compound	symmetry	system	functional	remark	result	experiment
LaZnSn	P6_3/mmc	-	r2SCAN	-	resistivity rise at 300 K 0.35 % per K; resistivity at 77 K 11 μΩ cm; resistivity of 8nm wire along best of three axes at 300 K 110 μΩ cm; current weighted mean free path at 300 K 16 nm; Drude lifetime at 300 K 36 fs; electronic thermal conductivity by Wiedemann Franz at 300 K 13 W/(m K)	-
CsK2ReO4	I-4	-	r2SCAN	-	quadrupole coupling size (Re) 3381 MHz; highest NQR line (Re) 1014 MHz; field gradient Vzz (O) 6.99 ×10²¹ V/m²; field gradient's asymmetry (O) 0.06; quadrupole coupling size (O) 4.32 MHz; highest NQR line (O) 1.30 MHz	-
Be3Al2C3	P6_3/mmc	-	r²SCAN+rVV10	-	volume 9 Å³/atom	-
C10H10Ag3N3O12S2	Pc	-	r²SCAN+rVV10 shifted to the HSE06 gap	-	refractive index at long wavelengths 1.79; electronic permittivity 3.19; refractive index at 589 nm 1.83; birefringence at long wavelengths 0.255; birefringence at 589 nm 0.290; Abbe number 26	-
TaNbCo3Ni	R3m	-	SevenNet-l3i5 (machine-learned potential)	-	volume 13 Å³/atom	-
C2H6CoO6	P2_1/c	-	r²SCAN+U+rVV10	-	elastic constant (C44) 18.4 GPa; elastic constant (C55) 13.5 GPa; elastic constant (C66) 17.7 GPa; elastic constant (C15) -6.7 GPa; elastic constant (C25) -3.6 GPa; elastic constant (C35) 0.8 GPa	-
LaRh2Sb	R-3m	-	r2SCAN	-	shear modulus 26.5 GPa; Young's modulus 72.9 GPa; Poisson ratio 0.37; density 8.93 g/cm³; hydrostatic bulk modulus 93.5 GPa; universal anisotropy index 1.9	-
IrCu2Zn	P4/mmm	-	r2SCAN	-	states at Fermi level with spin-orbit coupling 0.45 per eV per atom; cohesive energy with spin-orbit coupling 4.01 eV/atom	-
PbHg4F10	I4/m	-	r²SCAN+SOC	-	valence spin splitting 0.00 meV; valence spin splitting coefficient α 0.00 eV Å; conduction spin splitting 0.00 meV; conduction spin splitting coefficient α 0.00 eV Å	-
Zr2VPd9	P4/mmm	-	r2SCAN	-	magnetic moment 0.0 μB/atom	-
DyPdIn	P-62m	-	r2SCAN	-	colour CIELAB (L*) 75; colour CIELAB (b*) -1; colour CIELAB (C*) 3	-
NiAsSe	P2_13	(110) surface plane, Ni2AsSe-terminated, with 2 As beneath and, on the other side, terminated by 2 Se, with Ni2AsSe beneath	r2SCAN	-	mean surface energy 0.93 J/m²; mean tensile surface stress averaged over directions 1.3 N/m	-
h-BN	-	B–vacancy defect pair (B_N–V_N)	r2SCAN	-	binding energy (positive if they attract) (B_N(0) + v_N(+1) → B_N–v_N(+1)) 0.82 eV; binding energy (positive if they attract) (B_N(0) + v_N(0) → B_N–v_N(0)) 2.00 eV	-
AgRuO3	R-3	(10-14) surface, ending in O over O and RuO, from the bulk band edges	HSE06	-	surface electron affinity 5.0 eV	-
NaCaPS4	P2_1/m	-	r2SCAN	-	nearest neighbours (P–S) 2.03 Å; nearest neighbours (Ca–S) 2.83 Å; nearest neighbours (Na–S) 2.93 Å	-
SrRu2O6	P6_3/mcm	at 600 K	r2SCAN	-	lattice thermal conductivity 3.7 W/(m K); isotopically pure lattice thermal conductivity 3.7 W/(m K); lattice thermal conductivity in 100 nm grains 3.0 W/(m K); lattice thermal diffusivity 1.3 mm²/s; isochoric heat capacity 2.78 MJ/(m³ K); heat capacity weighted anharmonic linewidth percent of frequency 2.9	-
Ba5Nd8Mn4O21	I4/m	-	r²SCAN+U	-	mean on site force constant (Ba) 77 N/m; mean on site force constant (Nd) 240 N/m; mean on site force constant (Mn) 176 N/m; mean on site force constant (O) 124 N/m	-
PbMgCdF6	P-31c	-	r2SCAN	-	electrons per atom (filled shells, F 2p) 5.7; band centre from the valence band top (filled shells, F 2p) -2.65 eV	-
Bi2LaGaO6	R3	-	DD-RSH-CAM	-	computed band gap 4.7 eV	-
diamond-cubic Ge	Fd-3m	S on Ge's site next to interstitial H	HSE06	shallow levels aren't counted	only stable charge 1 e	-
SrNbNO2	P4mm	-	TASK	-	computed smallest direct gap 2.938 eV	SrNbNO2 (perovskite, I4/mcm): band gap 1.8 eV (powder, UV-vis diffuse reflectance spectroscopy)
CsSbCl6	R-3	-1.2% biaxial strain in the (0001) plane	PET-OMat-S (machine-learned potential)	-	energy relative to the unstrained cell 0.228 meV/atom; mean in-plane stress, positive in tension -0.090 GPa	-
RbYTe2	P6_3/mmc	-	r²SCAN+rVV10 shifted to the HSE06 gap	-	refractive index at 589 nm (across c) 2.77; refractive index at 589 nm (along c) 2.56	-
KAuI3	P2_1/c	-	r²SCAN+rVV10	-	bulk modulus 14 GPa	-